Simulation summary

Calculations on monoclinic hafnium dioxide in P21/c, #14 with HSE06 hybrid DFT yield a high-frequency dielectric constant of 4.27, an optical index n of 2.07, a refractive index anisotropy (Δn) of 0.075, a reflectance in the transparent region below the gap of 0.121 and an α_el of 4.31 Å³ per formula unit. Experimentally, HfO2 (monoclinic, P21/c) has a refractive index of 1.88 (film, at 630 nm, sputtered 120 min, 410 nm thick, spectrophotometry). Experimentally, HfO2 (phase not stated) has an electronic permittivity of 4 (refractive index squared). With r2SCAN meta-GGA, we obtain for LiSbP2O7 in P21, #4 a volume of 14 Å3/atom. Calculations on Ti4Nb4Rh in I4/mmm with r2SCAN meta-GGA yield an energy width ΔE of the hyperbolic window of 0.00 eV and an average interband dielectric loss factor ε″ over the 800–2500 nm band of 62. With r²SCAN+D3(BJ), we obtain for PdGeSe4 in P2/m, #10 (under biaxial strain of +3% in the (100) plane, other dimensions fixed) a mean distance to the closest neighbouring atom of 2.536 angstrom, a shortest Ge–X distance (X in the first shell) of 2.550 angstrom and a longest center-to-vertex distance in the Ge coordination polyhedron of 2.594 angstrom. With r²SCAN+rVV10, we obtain for CuInSnSe4 in I-4, #82 a Cu c-axis RMS displacement at 298 K of 0.136 angstrom, a √⟨u_⊥c²⟩ of Cu at 298 K of 0.143 angstrom, an In c-axis RMS displacement at 298 K of 0.119 angstrom, a √⟨u_⊥c²⟩ of In at 298 K of 0.116 angstrom, a Sn c-axis RMS displacement at 298 K of 0.101 angstrom and a √⟨u_⊥c²⟩ of Sn at 298 K of 0.119 angstrom. With r²SCAN+rVV10, we obtain for AgAu(OH)2 in Pca21 a net magnetic moment μ of 0.0 μ_B/atom. Calculations on Ba4MnSn3O12 in Im-3m, #229 with r²SCAN+U yield an energy above the convex hull of 41 meV per atom, a mass per unit volume of 7.06 g/cm3 and a heat of formation with spin-orbit effects included of -2.503 eV atom⁻¹. With SevenNet-l3i5 (machine-learned potential), we obtain for Au5Si in C2/m, #12 a formation energy of 0.0 eV atom⁻¹. Calculations on BaZnOS(110) [Cmcm] with a SnO2(110) [P42/mnm] overlayer with r²SCAN+rVV10 yield a work of separation (WoS) of 2.02 J m-2, a shortest nearest-neighbour distance across the interface of 2.07 angstrom and an interface dipole Δ of 1.65 eV. With HSE06 hybrid DFT, we obtain for LiSrP in P-6m2, #187 ((11-20) biaxial strain, ε = -1.2%) a calculated lowest direct bandgap of 1.776 eV, an energy relative to the unstrained structure of 2.263 meV per atom and an average in-plane normal stress (+ tensile, − compressive) of -1.384 GPa. Calculations on PuPt2 in Fd-3m, #227 with r2SCAN meta-GGA yield a Fermi-level density of states g(E_F) in the presence of SOC of 0.75 per eV per atom. Calculations on ordered Ba0.5Sr0.5AuAs in P-3m1, #164 (superlattice period 1 + 1) with r2SCAN meta-GGA yield a mass per unit volume of 8.143 g/cm3, a mean distance to the closest neighbouring atom of 2.879 angstrom, an a of 4.530 angstrom, a unit-cell edge length c of 8.822 angstrom, a mean bond length at the Sr site for 12-fold coordination of 3.356 angstrom and a mean bond length at the Ba site for 12-fold coordination of 3.488 angstrom. With AM05, we obtain for CsKMgSe2 in I-4m2, #119 a strong-absorption onset (α = 10 μm⁻¹) of 2.718 eV, a reflectance R at λ = 589 nm of 18.36 %, a 589 nm refractive index of 2.492, an Im(ñ) at 589 nm of 0.125, a 193 nm refractive index of 1.374 and an Im(ñ) at 193 nm of 1.295. Calculations on ZnMnSnSe4 in Imma, #74 with r2SCAN meta-GGA yield a ⟨q_Bader⟩(Zn) of 0.84 e, a ⟨q_Bader⟩(Mn) of 1.20 e, a ⟨q_Bader⟩(Sn) of 1.35 e and a ⟨q_Bader⟩(Se) of -0.85 e. With r2SCAN meta-GGA, we obtain for Y2Ni2Si in C2/c, #15 an EFG tensor eigenvalue V_zz for Si of -0.78 ×10²¹ V/m² and a η_Q(Si) of 0.39. Calculations on Co3GaSn5 in C2/m, #12 with r2SCAN meta-GGA yield a ρλ along the worst axis of 52.0 ×10⁻¹⁶ Ω m² and a transport spin polarisation of 56 %. With r2SCAN meta-GGA, we obtain for Hf3CO2 in I4/mmm, #139 (lattice parameters set to Hf3CN2 values) a mean distance to the closest neighbouring atom of 2.213 angstrom and a mean O-site bond distance (CN = 6) of 2.316 angstrom. Calculations on Ho5Si3C in P63/mcm, #193 with r2SCAN meta-GGA yield a reflectance at a wavelength of 450 nm of 43 %, a reflectance at a wavelength of 550 nm of 46 %, a reflectance at a wavelength of 633 nm of 42 % and a reflectance at a wavelength of 650 nm of 41 %. With r2SCAN meta-GGA, we obtain for Nb6Ru2Al in C2/m, #12 a CIELAB lightness L* of 83, an a* of 0.00, a yellowness (b*) of 4 and a C* of 4. Calculations on the amorphous Ga0.7La0.3O1.5/GaN interface with r2SCAN meta-GGA (remark: a learned potential made the glass) yield a gate insulator density ρ_ins of 5.318 g/cm3 and an ε_inf (insulator) of 3.570. With r2SCAN meta-GGA, we obtain for Ca3LaSi8 in P-4m2 an electron occupation of the 5d subshell per lanthanum atom of 2.4, a band center ε_5d − E_F of occupied La states of -2.86 eV, an electron occupation of the 4f subshell per lanthanum atom of 0.2, a band center ε_4f − E_F of occupied La states of -1.67 eV, an electron occupation of the 3p subshell per silicon atom of 3.2 and a band center ε_3p − E_F of occupied Si states of -3.78 eV. Calculations on Y4NiCr3O12 in P-1, #2 with r²SCAN+U yield a conduction-band density-of-states effective mass of 4.0 mₑ, an effective conduction band density of states (300 K) of 2e+20 cm^-3, a splitting between the lowest CB and the next like-spin CB of 2.56 eV, an energy separation to the opposite-spin conduction band minimum of 1.57 eV, a hole effective mass m_p* of 4.4 mₑ and an effective hole mass for density of states calculations of 5.0 mₑ. With BEEF-vdW, we obtain for AlI3 in P21/c a volume of 50 Å3/atom. As measured, AlI3 (P21/c) has a volume of 41.17 Å³/atom (diffraction). With r2SCAN meta-GGA, we obtain for BaAgAu2Sn in I-4m2, #119 an EFG tensor eigenvalue V_zz for Ba of 5.31 ×10²¹ V/m², a η_Q(Ba) of 0.00, a modulus of the barium nuclear quadrupole coupling e²Qq/h of 30.3 MHz, a maximum barium nuclear quadrupole resonance (NQR) frequency of 15.2 MHz, an EFG tensor eigenvalue V_zz for Ag of 4.58 ×10²¹ V/m² and a η_Q(Ag) of 0.00.